Calculated properties

PBEsol, harmonic gives rhombohedral ordered Cd₀.₅Zn₀.₅Te [R3m, No. 160] a ratio of the lowest phonon gap's upper edge to its lower (1 if there is no gap) by PBEsol of 1, a zero-point energy by PBEsol of 20.8 meV per atom and a vibrational entropy at 298 K by PBEsol of 90.0 J/(mol K).
PET-OMAD-S (machine-learned potential) gives monoclinic niobium diarsenide (NbAs₂) [C2/m, No. 12] a lowest optical phonon at the zone centre (negative if imaginary) of 131.1 cm⁻¹, a mean linear thermal expansion coefficient at 300 K of 8.157 10⁻⁶/K, a mean Grüneisen parameter at 300 K of 1.371, a heat capacity at constant pressure at 300 K of 70.59 J/(mol K) and an entropy at 298.15 K of 90.78 J/(mol K).
r2SCAN+U, harmonic, at constant volume gives monoclinic Li₃Ni₅FeO₉ [C2/m, No. 12] a harmonic heat capacity at 298 K by r2SCAN+U of 353 J/(mol K).
a learned potential, harmonic, on a structure that the potential relaxed and DFT didn't gives monoclinic Ba₅Zr₅Ge₂S₁₉ [P2₁/m, No. 11] a ratio of the lowest phonon gap's upper edge to its lower (1 if there is no gap) by a learned potential of 1, a zero-point energy by a learned potential of 35.0 meV per atom and a vibrational entropy at 298 K by a learned potential of 1051 J/(mol K).
PBEsol, harmonic predicts that tetragonal Li₈Cu₂O₅ [I4/m, No. 87] has a ratio of the lowest phonon gap's upper edge to its lower (1 if there is no gap) by PBEsol of 1, a zero-point energy by PBEsol of 69.2 meV per atom, a vibrational entropy at 298 K by PBEsol of 243 J/(mol K) and a harmonic heat capacity at 298 K by PBEsol of 284 J/(mol K).
When Co2TiO4 (Fd-3m) is measured, the heat capacity is 160 J/(mol K) (300 K). PET-OMat, harmonic, at constant volume, on a structure that the potential relaxed and DFT didn't predicts that spinel cobalt orthotitanate (Co2TiO4) [Fd3̄m, No. 227] has a harmonic heat capacity at 298 K by a learned potential of 138.6 J/(mol K).
a learned potential, quasi-harmonic to first order, at constant pressure, on a structure that the potential relaxed and DFT didn't gives monoclinic TbNi₂Sn₂ [P2₁/m, No. 11] a heat capacity at constant pressure at 300 K by a learned potential of 121.0 J/(mol K).
In experiments on La2CoMnO6 (P21/c), the highest zone-centre phonon is 646 cm⁻¹ (polycrystal, 300 K, Raman). PBEsol, harmonic predicts that La2CoMnO6 [R-3] has a vibrational entropy at 298 K by PBEsol of 223 J/(mol K), a lowest phonon among the waves that double the cell (negative if imaginary) by PBEsol of 46 cm⁻¹, a highest phonon at Γ without the LO shift by PBEsol of 594 cm⁻¹, a mean phonon frequency by PBEsol of 305 cm⁻¹, a zero-point energy by PBEsol of 56.8 meV per atom and a ratio of the lowest phonon gap's upper edge to its lower (1 if there is no gap) by PBEsol of 1.02.
In experiments on Ru (P63/mmc), the standard entropy is 28.53 J/(mol K) (hcp, 298 K). GGA-PBEsol gives hcp Ru [P63/mmc] an entropy at 298.15 K of 27.46 J/(mol K).
PBEsol, harmonic, at constant volume predicts that orthorhombic scandium monogermanide (ScGe) [Cmcm, No. 63] (element: Ge) has a harmonic heat capacity at 298 K by PBEsol of 46.4 J/(mol K).
PBEsol, quasi-harmonic to first order, at constant pressure gives Y3ZrC2H4 [P-3m1] a heat capacity at constant pressure at 300 K by PBEsol of 155 J/(mol K).
r2SCAN+rVV10, harmonic predicts that rhombohedral Rb₂K₂CdP₂ [R3̄m, No. 166] (element: K) has a ratio of the lowest phonon gap's upper edge to its lower (1 if there is no gap) by r2SCAN of 1.12, a zero-point energy by r2SCAN of 21.3 meV per atom, a vibrational entropy at 298 K by r2SCAN of 315.7 J/(mol K), a mean frequency of K's vibrations by r2SCAN of 96 cm⁻¹, a mean force constant of K by r2SCAN of 24 N/m and a root-mean-square displacement of K along one axis at 0 K by r2SCAN of 0.0726 Å.
As measured, Ag (Fm-3m) has a linear thermal expansion coefficient of 19.5 10⁻⁶/K (273 to 373 K, mean coefficient), a Grüneisen parameter of 2.34 (fcc, from thermal expansion, bulk modulus and heat capacity), a heat capacity of 25.3 J/(mol K) (bulk) and a standard entropy of 10.21 cal/(mol K) (298 K, third-law calorimetry). PET-OMAD-S (machine-learned potential) predicts that fcc elemental silver (Ag) has a mean linear thermal expansion coefficient at 300 K of 16.99 10⁻⁶/K, a mean Grüneisen parameter at 300 K of 2.364, a heat capacity at constant pressure at 300 K of 25.12 J/(mol K) and an entropy at 298.15 K of 40.65 J/(mol K).
a learned potential, quasi-harmonic to first order, at constant pressure, on a structure that the potential relaxed and DFT didn't gives orthorhombic Sr₂Pd₃Ge₄ [Cmcm, No. 63] a heat capacity at constant pressure at 300 K by a learned potential of 221.4 J/(mol K).
GGA-PBEsol gives cubic ordered NbFeSb₀.₇₅As₀.₂₅ [P4̄3m, No. 215] a mean linear thermal expansion coefficient at 300 K of 6.586 10⁻⁶/K, a mean Grüneisen parameter at 300 K of 1.630, a heat capacity at constant pressure at 300 K of 68.91 J/(mol K), an entropy at 298.15 K of 81.63 J/(mol K) and a birefringence (extraordinary less ordinary index) of 0.000.
PBEsol, harmonic predicts that tetragonal Ta₂N₃ [P4̄m2, No. 115] has a ratio of the lowest phonon gap's upper edge to its lower (1 if there is no gap) by PBEsol of 1.58, a zero-point energy by PBEsol of 77.7 meV per atom and a vibrational entropy at 298 K by PBEsol of 83.0 J/(mol K).
Experimentally, BeS (F-43m) has a heat capacity of 34 J/(mol K) (298 K) and a standard entropy of 8.4 cal/(mol K) (298 K). GGA-PBEsol predicts that zinc-blende BeS [F-43m] has a mean linear thermal expansion coefficient at 300 K of 5.758 10⁻⁶/K, a mean Grüneisen parameter at 300 K of 0.798, a heat capacity at constant pressure at 300 K of 36.10 J/(mol K) and an entropy at 298.15 K of 30.18 J/(mol K).
r2SCAN, quasi-harmonic to first order, at constant pressure gives BeB2S4 [I-42m] a heat capacity at constant pressure at 300 K by r2SCAN of 123.9 J/(mol K).
GGA-PBEsol gives β-SrCN2 [R-3m] an entropy at 298.15 K of 86.32 J/(mol K).
Experiment gives NaCl (Fm-3m) a linear thermal expansion coefficient of 41 10⁻⁶/K, a Grüneisen parameter of 1.57 (at the Debye temperature), a heat capacity of 49.8 J/(mol K) (rock salt, 273 K) and a standard entropy of 17.2 cal/(mol K) (298 K, heat capacity integration). GGA-PBEsol gives rock-salt NaCl a mean linear thermal expansion coefficient at 300 K of 37.99 10⁻⁶/K, a mean Grüneisen parameter at 300 K of 1.645, a heat capacity at constant pressure at 300 K of 50.52 J/(mol K) and an entropy at 298.15 K of 71.86 J/(mol K).
GGA-PBEsol predicts that tetragonal ordered ZnTe₀.₅Se₀.₅ [P4̄m2, No. 115] has a mean linear thermal expansion coefficient at 300 K of 7.859 10⁻⁶/K, a mean Grüneisen parameter at 300 K of 0.853, a heat capacity at constant pressure at 300 K of 48.04 J/(mol K) and an entropy at 298.15 K of 77.52 J/(mol K).
PET-OMAD-S (machine-learned potential) predicts that cubic CaTl₃ [Pm3̄m, No. 221] has a lowest optical phonon at the zone centre (negative if imaginary) of 51.98 cm⁻¹, a mean linear thermal expansion coefficient at 300 K of 30.28 10⁻⁶/K, a mean Grüneisen parameter at 300 K of 2.226, a heat capacity at constant pressure at 300 K of 104.40 J/(mol K) and an entropy at 298.15 K of 218.36 J/(mol K).
PET-MAD, harmonic (on a structure that the potential relaxed and DFT didn't) predicts that rhombohedral NbNBr [R3̄m, No. 166] has a ratio of the lowest phonon gap's upper edge to its lower (1 if there is no gap) by a learned potential of 1.64, a zero-point energy by a learned potential of 46.6 meV per atom, a vibrational entropy at 298 K by a learned potential of 89.4 J/(mol K) and a harmonic heat capacity at 298 K by a learned potential of 63.9 J/(mol K).
PET-OMAD-S (machine-learned potential) predicts that rhombohedral SrHgO₂ [R3̄m, No. 166] has an entropy at 298.15 K of 125.20 J/(mol K).